r2SCAN gives CoIn in P6/mmm a real relative permittivity (n² − k²) at 633 nm of -1.5 and an Im(ε) at 633 nm of 18.

In the lab, ZnIn2Se4 (I-4) shows an electronic permittivity of 6.84 (film, nanostructure, transmittance and reflectance). r2SCAN+rVV10 shifted to the HSE06 gap gives ZnIn2Se4 in P3m1 a long-wavelength refractive index of 2.90, an electronic part of the relative permittivity (ε_el) of 8.42, a real part of the complex refractive index at 589 nm of 3.47, a zero-frequency electronic birefringence Δn(0) of 0.227, a birefringence value (Δn) at λ = 589 nm of 0.816 and a photon energy at which the direct absorption coefficient reaches 1 μm⁻¹ of 0.78 eV.